Calculated properties

At the r2SCAN+rVV10 level, CsMnSb (space group No. 129) shows a gap slope with pressure of -99.4 meV/GPa, a theoretical gap slope with log volume of 2.20 eV, a theoretical least direct gap slope with log volume of 2.20 eV, a log moment slope with log volume of 0.14 and a hydrostatic bulk modulus of 22.2 GPa.
At the DFT-PBEsol level, Mn₂FeB₂ (space group No. 127) shows a phonon-limited resistivity at 300 K of 32.0 μΩ cm.
At the r2SCAN+rVV10 level, Cd3AsI2Cl (space group Pm) shows a mean electron mass of 0.18 m_e.
At the r2SCAN + spin-orbit coupling level, holes in antiperovskite Ba3SnO (space group Pm-3m) (remark: The undoped crystal's own electrons and holes change the coefficient by 10 μV/K or more up to 10¹⁹ per cm³ at 300 K, up to 10²⁰ at 600 K and up to 10²⁰ at 900 K, and the second set's often at heavier doping and lower temperature too. Those values hang on the overlap, and on giving electrons and holes the same relaxation time. r2SCAN can close a real gap. HSE06 gives these bands a gap of 0.04 eV) shows a highest power factor over relaxation time (300 K) of 7.5 ×10¹⁰ W/(m K² s), a highest power factor over relaxation time (600 K) of 27 ×10¹⁰ W/(m K² s) and a highest power factor over relaxation time (900 K) of 53 ×10¹⁰ W/(m K² s).
According to vdW-DF2, rutile GeO2 (space group P42/mnm) has an elastic constant C33 of 430 GPa, an elastic constant C44 of 113 GPa and an elastic constant C66 of 202 GPa. Measurements on GeO2 (P42/mnm) find a C33 of 599.4 GPa (rutile structure, 298 K), a C44 of 161.5 GPa (single crystal, ultrasonics) and a C66 of 258.4 GPa (single crystal, ultrasonics).
At the DFT-r2SCAN level, Ti₅Bi (space group No. 189) shows a nearest neighbours (Ti–Ti) of 2.87 Å and a nearest neighbours (Ti–Bi) of 2.94 Å.
At the PET-MAD-S 1.6 (machine-learned potential) level, Al₄AsSb₃ (space group No. 115) shows an elastic constant C44 of 41.37 GPa, a Poisson's ratio (Hill average) of 0.260, a Vickers hardness (empirical estimate) of 4.680 GPa, a longitudinal speed of sound in a polycrystal of 4.836 km/s, a transverse speed of sound in a polycrystal of 2.752 km/s and an elastic Debye temperature of 300.6 K.
According to r2SCAN + spin-orbit coupling, free carriers (electrons) in Hf₇TiO₁₆ (space group No. 2) (remark: The electrons are so heavy that they may hop rather than move in bands, which the calculation assumes) has a Seebeck coefficient at 600 K (doping 1e+18 per cm³) of -771 μV/K, a Seebeck coefficient at 600 K (doping 1e+19 per cm³) of -572 μV/K, a Seebeck coefficient at 600 K (doping 1e+20 per cm³) of -373 μV/K and a Seebeck coefficient at 600 K (doping 1e+21 per cm³) of -170 μV/K.
At the DFT-r2SCAN level, Mg on Hf's site next to Si on Hf's site in HfZrO4 (space group Pc) (an ordered alloy) (remark: the host may rearrange around Mg_Hf–Si_Hf(0)) shows a binding energy (positive if they attract) (Mg_Hf(-1) + Si_Hf(+1) → Mg_Hf–Si_Hf(0)) of 1.48 eV.
According to DFT-r2SCAN, Ba₄Zn₃Si (space group No. 25) has a magnetisation of 0.037 T and a spin polarisation at Fermi level of 5 %.
At the DFT-r2SCAN level, MgMoPt2 (space group P4/mmm) shows a states at Fermi level with spin-orbit coupling of 0.49 per eV per atom.
According to DFT-HSE06, the point defect La_Hg in HgCd₂S₃ (space group No. 36) has a transition level above valence band (+1/0) of 1.60 eV and a transition level below conduction band (+1/0) of 0.01 eV.
At the r2SCAN + spin-orbit coupling level, free carriers (electrons) in CuPt-ordered GaAlAs₂ shows a highest power factor over relaxation time (300 K) of 11 ×10¹⁰ W/(m K² s), a highest power factor over relaxation time (600 K) of 43 ×10¹⁰ W/(m K² s) and a highest power factor over relaxation time (900 K) of 87 ×10¹⁰ W/(m K² s).
According to r2SCAN+rVV10, SrMg₂O₃ (space group No. 59) has a theoretical band gap of 3.89 eV.
At the DFT-PBEsol level, Ca4Ga2Al (space group R-3m) shows a bulk modulus of 33 GPa.
At the DFT-r2SCAN level, RaSi₆ON₈ (space group No. 44) shows an energy above hull of 0.0 meV/atom, a cohesive energy of 5.95 eV/atom, a density of 4.51 g/cm³ and a formation energy with spin-orbit coupling of -1.533 eV/atom.
According to HSE06 + spin-orbit coupling, electrons in ZrCoP (space group Pnma) has a Seebeck coefficient at 300 K (doping 1e+18 per cm³) of -19 μV/K, a Seebeck coefficient at 300 K (doping 1e+19 per cm³) of -20 μV/K, a Seebeck coefficient at 300 K (doping 1e+20 per cm³) of -26 μV/K and a Seebeck coefficient at 300 K (doping 1e+21 per cm³) of -26 μV/K.
According to DFT-r2SCAN, Sr₄Cu₂Zn₃ (space group No. 12) has a plasma frequency of 3.23 eV, a rms Fermi velocity of 4.41 ×10⁵ m/s, a resistivity times mean free path of 22.9 ×10⁻¹⁶ Ω m², a lowest plasma frequency of 2.71 eV, a highest plasma frequency of 3.86 eV and a resistivity times mean free path along best axis of 18.0 ×10⁻¹⁶ Ω m².
According to DFT-r2SCAN, the (001) surface of MnCoAl2 (space group P4/mmm) has a surface energy of 1.87 J/m2.
According to strained cells' stresses (r2SCAN+rVV10), Ag₂ZnSiTe₄ (space group No. 121) (temperature: 600, bands: hse06, carriers: electrons, doping: 19) has a longitudinal modulus, as AMSET was given it of 71 GPa.
According to DFT-PBEsol, Cu2CdGeSe3Te (space group Cm) (-1% uniaxial strain along [010]) (remark: without LO-TO splitting) has a top optical phonon of 252 cm-1.
At the DFT-HSE06 level, the B_Mg–Al_Mg pair in MgO (remark: Al_Mg–B_Mg(-1) has rearranged away from the named sites; Al_Mg–B_Mg can rearrange into a lower defect) shows a transition level above valence band (+1/-1) of 5.76 eV and a transition level below conduction band (+1/-1) of 0.79 eV.
At the r2SCAN+rVV10 level, LaIrAs (space group No. 109) shows a net moment of 0.00 μB/atom.
At the HISS level, a thin film exposing the (100) face of BaAgSb (about 7 Å thick (on the ordered crystal's own axes), with Cu for the outermost Ag) (remark: doubtful: this k-mesh is coarse for a metal) shows a work function of 3.50 eV.